DFT results

ordered In0.5Sc0.5BN2 (I-42m, #121) by r2SCAN+D3(BJ) => lowest optical phonon at the zone centre (negative if imaginary) 216.0 cm⁻¹, mean electronic relative permittivity 7.108, long-wavelength refractive index (mean over directions) 2.666, birefringence (extraordinary less ordinary index) 0.392
BrCl5Cs2Si (I4mm, #107) by PET-MAD-S 1.6 (machine-learned potential) => lowest optical phonon at the zone centre (negative if imaginary) 57.80 cm⁻¹
CsInTe2 (I-4m2, #119) by r2SCAN meta-GGA => lowest optical phonon at the zone centre (negative if imaginary) 46.93 cm⁻¹
GaTi3Zn2 (P4/mmm, #123), +1.5% isotropic strain within the (001) plane by r2SCAN meta-GGA => lowest optical phonon at the zone centre (negative if imaginary) 108.8 cm⁻¹
CdO3Sr2 (Imm2, #44) by r2SCAN meta-GGA => lowest optical phonon at the zone centre (negative if imaginary) 34.71 cm⁻¹, mean electronic relative permittivity 4.247, long-wavelength refractive index (mean over directions) 2.061
TeZn (I4/m, #87) by DFT (PBEsol) => lowest optical phonon at the zone centre (negative if imaginary) 32.17 cm⁻¹
Ba2LaO6Ta (R-3, #148), +2.4% [1-100] uniaxial strain by DFT (PBEsol) (remark: doubtful: the cells may differ in a second way, such as a distortion that only some of them made, so their differences needn't come from the stated change) => lowest optical phonon at the zone centre (negative if imaginary) 76.04 cm⁻¹
ordered In0.8Ga0.2P0.8As0.2 (I-4m2, #119), pressurized to 1 GPa by GFN1-xTB (tight binding) => lowest optical phonon at the zone centre (negative if imaginary) 24.88 cm⁻¹
Ta2TiW (Fm-3m, #225) by DFT (PBEsol) => lowest optical phonon at the zone centre (negative if imaginary) 123.5 cm⁻¹
ZrTa2SiC2 (P63mc) by MACE-MPA-0 (machine-learned potential) => lowest optical phonon at the zone centre (negative if imaginary) 54.99 cm⁻¹
GeO2 (Pbca), on the lattice of TiO2 by r2SCAN meta-GGA => lowest optical phonon at the zone centre (negative if imaginary) 125.1 cm⁻¹, mean electronic relative permittivity 4.394, long-wavelength refractive index (mean over directions) 2.096; vs measured: unstrained GeO2 (P42/mnm): electronic permittivity 4.1 (in the basal plane); unstrained GeO2 (amorphous): refractive index 1.6 (glass)
fct CoPt, +2% [001] uniaxial strain, lateral dimensions fixed by r2SCAN meta-GGA => lowest optical phonon at the zone centre (negative if imaginary) 145.4 cm⁻¹
AlGaSe3TeZn (P1, #1) by r2SCAN meta-GGA => lowest optical phonon at the zone centre (negative if imaginary) 74.38 cm⁻¹, mean electronic relative permittivity 6.641, long-wavelength refractive index (mean over directions) 2.577
chalcopyrite AlCuSe2, +2.25% [110] uniaxial strain, lateral dimensions fixed by DFT (PBEsol) => lowest optical phonon at the zone centre (negative if imaginary) 62.32 cm⁻¹
ordered Cs0.5Rb1.5Se (P-4m2, #115) by SevenNet-l3i5+D3(BJ) (machine-learned potential) => lowest optical phonon at the zone centre (negative if imaginary) 41.17 cm⁻¹
CdTi2 (I4/mmm, #139) by r2SCAN meta-GGA => lowest optical phonon at the zone centre (negative if imaginary) 104.6 cm⁻¹
Ti4Si3Pd (P4/mmm) by PET-MAD-S 1.6 (machine-learned potential) => lowest optical phonon at the zone centre (negative if imaginary) 137.2 cm⁻¹
tetradymite-type Bi2SeTe2 (R-3m, #166), shear strain of +1.8% between the [11-20] and [1-100] directions by PET-MAD-S 1.6+D3(BJ) (machine-learned potential) => lowest optical phonon at the zone centre (negative if imaginary) 36.52 cm⁻¹
Ge4Ti3Zr2 (P21/c, #14) by DFT (PBEsol) => lowest optical phonon at the zone centre (negative if imaginary) 112.6 cm⁻¹
Mo2Al (P63/mmc) by DFT (PBEsol) => lowest optical phonon at the zone centre (negative if imaginary) -87.06 cm⁻¹
RbReCl6 (R-3), +0.5% biaxial strain in the (10-10) plane by DFT (PBEsol) => lowest optical phonon at the zone centre (negative if imaginary) 38.96 cm⁻¹
ordered Hf2In0.5Ga0.5N (P-6m2, #187) by PET-MAD-S 1.6 (machine-learned potential) => lowest optical phonon at the zone centre (negative if imaginary) 52.03 cm⁻¹
AgCs3K2Sb2 (R-3m, #166), -1.5% isotropic strain within the (0001) plane by HSE06 hybrid DFT => lowest optical phonon at the zone centre (negative if imaginary) 36.08 cm⁻¹
AgCuGeS4Zn (I-4, #82), shear strain of +1.12% between the [110] and [001] directions by PET-OMAD-S (machine-learned potential) => lowest optical phonon at the zone centre (negative if imaginary) 59.88 cm⁻¹
La4Sc (R-3m, #166), pressurized to 2 GPa by r2SCAN meta-GGA => lowest optical phonon at the zone centre (negative if imaginary) 21.55 cm⁻¹
AuPS2 (Pm, #6), +2% isotropic strain within the (100) plane by optB86b-vdW => lowest optical phonon at the zone centre (negative if imaginary) 89.69 cm⁻¹
AlSe3TeTlZn (P1, #1) by PET-OMAD-S (machine-learned potential) => lowest optical phonon at the zone centre (negative if imaginary) 56.59 cm⁻¹
beta-BaO8P2Zr by DFT (PBEsol) => lowest optical phonon at the zone centre (negative if imaginary) -46.76 cm⁻¹
InNi2Ti (Fm-3m, #225) by HSE06 hybrid DFT => lowest optical phonon at the zone centre (negative if imaginary) 103.9 cm⁻¹
CdCsNaS2 (I-4m2, #119) by SevenNet-0 (machine-learned potential) => lowest optical phonon at the zone centre (negative if imaginary) 29.27 cm⁻¹
Al3IrTa2 (P63/mmc, #194) by DFT (PBEsol) => lowest optical phonon at the zone centre (negative if imaginary) 54.78 cm⁻¹, resistivity from phonons at 300 K (in the basal plane) 67.56 μΩ cm, resistivity from phonons at 300 K (along c) 31.45 μΩ cm, electron-phonon coupling constant λ 0.477, electrons' mean free path at 300 K 3.934 nm
Cl4I2K2Te (I4/m, #87) by DFT (PBEsol) => lowest optical phonon at the zone centre (negative if imaginary) 26.17 cm⁻¹, mean electronic relative permittivity 3.979, long-wavelength refractive index (mean over directions) 1.995, birefringence (extraordinary less ordinary index) 0.315